{"formula": "ordered CuGa0.5Al0.5Te2", "sg": "#82", "xc": "r²SCAN+rVV10", "distance between the nearest copper and tellurium atoms [angstrom]": 2.56, "distance between the nearest aluminum and tellurium atoms [angstrom]": 2.63, "distance between the nearest gallium and tellurium atoms [angstrom]": 2.64}
{"formula": "Nd2Co(SO4)2(TeO3)2", "sg": "P-1", "xc": "r²SCAN+U", "EFG Vzz (S) [×10²¹ V/m²]": 2.17, "ηQ(S)": 0.56, "magnitude of e²qQ/h at the S site [MHz]": 3.64, "highest zero-field quadrupole resonance frequency of the S nuclei [MHz]": 1.92}
{"formula": "rhombohedral GeSb2Te4", "xc": "r²SCAN+rVV10", "Ge RMS displacement per axis at 298 K [angstrom]": 0.138, "Sb RMS displacement per axis at 298 K [angstrom]": 0.123, "Te RMS displacement per axis at 298 K [angstrom]": 0.102}
{"formula": "SrLaAsSe", "sg": "#160", "case": "O-for-As substitution, in the growth regime where the defect forms most readily", "xc": "r²SCAN+rVV10 with HSE06 band edges", "charge-state +1 formation energy (EF at the VB maximum) [eV]": -0.56, "charge-state 0 formation energy (EF at the VB maximum) [eV]": 0.79}
{"formula": "Bi4In2Se9", "sg": "P-3c1", "xc": "AMSET without the carriers' screening of phonons (r²SCAN's bands fitted to HSE06's, with spin-orbit coupling)", "μp at 600 K from AMSET [cm²/(V s)]": 15, "maximum p-type power factor at 600 K from AMSET [μW/(cm K²)]": 3.4, "AMSET-predicted Seebeck coefficient α at nh = 10¹⁹ cm⁻³ and T = 600 K [uV/K]": 303, "ZT_max (p-type, T = 600 K, κph assumed)": 0.18, "AMSET hole mobility along the second-best axis at 600 K [cm²/(V s)]": 11, "inverse hole lifetime due to polar phonons in the impurity-free crystal at 600 K [per ps]": 180.2}
{"formula": "1L-ZrS2 contacted by In(101)", "xc": "r²SCAN+rVV10", "Wad (unrelaxed) [J/m2]": 0.575, "interlayer spacing at the contact [angstrom]": 2.878, "work function Φ of the contact [eV]": 3.903, "shift of the vacuum level caused by the 2D overlayer [eV]": 1.327}
{"formula": "K2ScH5", "sg": "P4/mmm", "xc": "BLYP", "remark": "doubtful: it includes the strain energy of another functional's geometry", "E_f [eV atom⁻¹]": -0.32}
{"formula": "Sc4RuRh3", "sg": "#139", "xc": "r2SCAN", "D(EF) [per eV per atom]": 0.30}
{"formula": "BaSrAgBi", "sg": "F-43m", "xc": "r²SCAN+rVV10", "density of states effective mass for electrons [mₑ]": 0.93, "Nc at 300 K [cm^-3]": 2.3e+19, "energy offset of the second conduction band from the first [eV]": 0.79, "effective mass of a hole (m*h) [mₑ]": 0.20, "mh* (DOS) [mₑ]": 1.1, "NV (300 K) [cm^-3]": 2.9e+19}
{"formula": "GaNbO4", "sg": "#109", "xc": "PBEsol", "E_f [eV atom⁻¹]": -2.34}
{"formula": "Np3Se4", "sg": "#220", "xc": "r2SCAN", "interband ε2 at 3 eV": 4.0, "interband ε2 at 5 eV": 11}
{"formula": "YCrMoO6", "sg": "P-31c", "xc": "r²SCAN + SOC", "magnetocrystalline anisotropy coefficient [MJ/m³]": 0.034, "E_MAE [meV per magnetic atom]": 0.023, "spin magnetization [T]": 0.32}
{"formula": "I4/mmm Ca4P2O(101) on Pmn21 Ag3PSe4(010)", "xc": "r²SCAN+rVV10 with HSE06 band edges", "valence band offset (Ca4P2O relative to Ag3PSe4) [eV]": 0.52, "conduction band offset (Ca4P2O relative to Ag3PSe4) [eV]": 1.23}
{"formula": "Ni3RhSi2", "sg": "#26", "xc": "r2SCAN", "E_f [eV atom⁻¹]": -0.63}
{"formula": "C8H7BrO2", "sg": "P21", "xc": "r²SCAN+rVV10", "energy above the ground-state hull [meV per atom]": 235, "cohesive energy Ec [eV atom⁻¹]": 4.95, "calculated density [g/cc]": 1.94}
{"formula": "Nb2NiAl3", "sg": "#166", "xc": "PET-OMat-S (machine-learned potential)", "mean atomic volume [Å^3/atom]": 15.0}
{"formula": "Ca3Zn2Ga", "sg": "#123", "xc": "r2SCAN", "unscreened Drude plasma frequency ħω_p [eV]": 5.67, "minimum unscreened plasma energy over polarizations [eV]": 5.00, "lowest-energy plasmon [eV]": 11.38, "localised surface plasmon Q factor (−ε1/ε2) for 633 nm light": 0.54, "solar absorptance at zero transmittance [%]": 30, "luminous transmittance T_lum for a 10 nm thin film [%]": 38}
{"formula": "BaAuGa2", "sg": "#166", "case": "(11-20) surface, 8.8 Å thick layer", "xc": "TM", "remark": "doubtful: it includes the strain energy of another functional's geometry", "surface energy σ [J/m2]": 0.80}
{"formula": "ordered Cd0.6Hg0.4S0.8Te0.2", "sg": "#44", "case": "at 4 gigapascals", "xc": "Stillinger-Weber (force field)", "lowest zone-center optical phonon frequency (negative if imaginary) [1/cm]": 44.79}
{"formula": "olivine FePO4", "experimental value": "volume 11.32 Å³/atom (diffraction)", "xc": "r²SCAN+U", "mean atomic volume [Å^3/atom]": 11.5}
{"formula": "α-quartz SiO2", "sg": "#154", "case": "C-for-Si substitution adjacent to a F-for-O substitution", "xc": "PBE0", "remark": "the host may rearrange around F_O(0)", "pairing energy (energy released on pairing) for C_{Si}^{×} + F_{O}^{×} → (C_{Si}-F_{O})^{×} [eV]": 2.48}
{"formula": "ScAg contact on AlN(10-10)", "xc": "r2SCAN", "interfacial energy σ [J/m2]": 0.66}
{"formula": "TiF4", "sg": "#62", "xc": "r²SCAN+rVV10", "phonon contribution to the Helmholtz free energy (T = 50 K) [meV per atom]": 58, "phonon contribution to the Helmholtz free energy (T = 100 K) [meV per atom]": 55, "phonon contribution to the Helmholtz free energy (T = 200 K) [meV per atom]": 42, "phonon contribution to the Helmholtz free energy (T = 298 K) [meV per atom]": 21, "phonon contribution to the Helmholtz free energy (T = 600 K) [meV per atom]": -82, "phonon contribution to the Helmholtz free energy (T = 1000 K) [meV per atom]": -274}
{"formula": "Pt2AuIn2", "sg": "#71", "xc": "r2SCAN", "EFG Vzz (In) [×10²¹ V/m²]": 4.88, "ηQ(In)": 0.65, "magnitude of e²qQ/h at the In site [MHz]": 91.0, "highest zero-field quadrupole resonance frequency of the In nuclei [MHz]": 14.6}
{"formula": "Sc5Zr4Zn", "sg": "P4/mmm", "xc": "r2SCAN", "CIELAB lightness": 77, "CIELAB a*": 1, "CIELAB b*": 1, "chroma in the CIE L*a*b* colour space": 1}
{"formula": "hexagonal Lu2O3", "case": "T = 300 K", "xc": "r2SCAN", "third- to second-order force ratio F3/F2 in percent at classical thermal displacements": 15, "percent 4-phonon contribution to τ⁻¹ of heat-carrying phonons": 14, "100 × κC/(κP + κC)": 6}
{"formula": "Rb2O2H2SeCl4", "sg": "#36", "xc": "r2SCAN", "u_rms(H) along a at 298 K [angstrom]": 0.344, "root mean square displacement (RMSD) of H along the crystallographic b axis at 298 K [angstrom]": 0.317, "root-mean-square displacement of hydrogen along the c axis at 298 K [angstrom]": 0.280, "u_rms(Se) along a at 298 K [angstrom]": 0.145, "root mean square displacement (RMSD) of Se along the crystallographic b axis at 298 K [angstrom]": 0.139, "root-mean-square displacement of selenium along the c axis at 298 K [angstrom]": 0.135}
{"formula": "Sn2P2S6", "sg": "#148", "case": "positive charge carriers (holes)", "xc": "HSE06 + SOC", "Seebeck coefficient at 600 K and a carrier concentration of 1e+18 cm⁻³ [uV/K]": 695, "Seebeck coefficient at 600 K and a carrier concentration of 1e+19 cm⁻³ [uV/K]": 497, "Seebeck coefficient at 600 K and a carrier concentration of 1e+20 cm⁻³ [uV/K]": 300, "Seebeck coefficient at 600 K and a carrier concentration of 1e+21 cm⁻³ [uV/K]": 116}
{"formula": "Si2ON2", "sg": "#36", "case": "Cr interstitial, in the growth regime where the defect forms most readily", "xc": "r²SCAN with HSE06 band edges", "charge-state +3 formation energy (EF at the VB maximum) [eV]": -2.73, "charge-state +2 formation energy (EF at the VB maximum) [eV]": -2.79, "charge-state +1 formation energy (EF at the VB maximum) [eV]": -0.65, "charge-state 0 formation energy (EF at the VB maximum) [eV]": 4.69, "charge-state -1 formation energy (EF at the VB maximum) [eV]": 9.60, "charge-state -2 formation energy (EF at the VB maximum) [eV]": 15.48}
{"formula": "Pt(111)/LaVO4(001) interface", "xc": "r²SCAN+rVV10", "remark": "this method failed a lab check: work of separation", "interfacial work of separation [J/m2]": 0.901}
{"formula": "gamma-TiAl", "case": "-2% [001] uniaxial strain", "xc": "EAM (force field)", "strain energy [meV per atom]": 2.563, "uniaxial stress (+ tensile, − compressive) [GPa]": -2.359}
{"formula": "K2SnSb", "sg": "#57", "xc": "r2SCAN", "magnetic moment [μB/atom]": 0.00}